{"compound": "film of cubic TiTc(100) on orthorhombic BaH2(100)", "method": "r²SCAN+rVV10", "remark": "this method failed a lab check: work of separation", "interfacial work of separation [J/m²]": 1.99}
{"compound": "TaPd2Cu", "space_group": "Pmmn", "method": "DFT-r2SCAN", "D(EF) with spin-orbit interaction [per eV per atom]": 0.46}
{"compound": "rhombohedral Sr2NBr(0001)/tetragonal NbO2(101) stack", "method": "r²SCAN+rVV10 with HSE06 band edges", "barrier height for holes going from Sr2NBr to NbO2 [eV]": -0.582, "barrier height for electrons going from NbO2 to Sr2NBr [eV]": 0.780}
{"compound": "WSeS", "space_group": "P-3m1", "system": "interstitial Na", "method": "a hydrogen-like model (on r²SCAN+rVV10's band mass)", "remark": "a hydrogen-like estimate", "HSE06 donor charge transition level below the conduction band minimum [eV]": 0.07, "ionisation energy of the defect's deepest level with respect to the nearer band edge (HSE06) [eV]": 0.07}
{"compound": "BaIrAuGa2", "space_group": "No. 123", "method": "DFT-r2SCAN", "volume-specific absorption cross-section σ_abs/V of a small sphere in H₂O (400–700 nm) [μm²/μm³]": 9.5, "volume-specific absorption cross-section σ_abs/V of a small sphere in H₂O (700–1350 nm) [μm²/μm³]": 2.7}
{"compound": "NaZr2TiF11", "space_group": "No. 12", "method": "r²SCAN+U", "saturation magnetization [T]": 0.11}
{"compound": "GdHg23Cd8PS31", "space_group": "No. 8", "method": "DFT-HSE06", "calculated band gap [eV]": 0.94}
{"compound": "Zn3MnSe4", "space_group": "No. 121", "method": "DFT-r2SCAN", "single-axis rms displacement u_rms (Zn, 298 K) [angstrom]": 0.115, "single-axis rms displacement u_rms (Mn, 298 K) [angstrom]": 0.115, "single-axis rms displacement u_rms (Se, 298 K) [angstrom]": 0.100}
{"compound": "SrCuGaF6", "space_group": "No. 5", "method": "DFT-HSE06", "calculated band gap [eV]": 2.98}
{"compound": "film of tetragonal KAlF4(001) on monoclinic TaON(100)", "method": "r²SCAN+rVV10", "interfacial work of separation [J/m²]": 0.275, "shortest interatomic distance across the interface [angstrom]": 2.69, "dipole-induced potential shift at the interface [eV]": -0.486}
{"compound": "Al2SiO5", "space_group": "No. 58", "method": "PET-OMat-S (machine-learned potential)", "average volume per atom [Å^3/atom]": 11.0, "experiment": "volume = 10.69 Å³/atom (diffraction)"}
{"compound": "La5Sb4Te", "space_group": "Immm", "method": "r²SCAN+rVV10", "(ρλ)_max (worst transport axis) [×10⁻¹⁶ Ω m²]": 48.9}